Reported measurements

| compound | conventional cell volume [Å³], lab-measured |
|---|---|
| Nb2InC (P63/mmc, Z = 2, 293 K, powder XRD) | 124.8 |
| ErBa2Cu3O6 (tetragonal, P4/mmm, Z = 1, oxygen content approximately 6) | 174.8 |
| C10H8O5 (P-1, 46 atoms per cell, 150 K, diffraction) | 473.5 |
| MoO3 (Pnma, Z = 4, diffraction) | 203 |
| NaBeSb (P63/mmc, 6 atoms per cell, single crystal, powder and single-crystal diffraction) | 138.6 |
| UN (face-centred cubic, Fm-3m, Z = 4) | 116.2 |
| KNbSi2O7 (P4bm, Z = 4, diffraction) | 621.5 |
| PdS (tetragonal, P42/m, 16 atoms per cell, single crystal, X-ray diffraction) | 273.2 |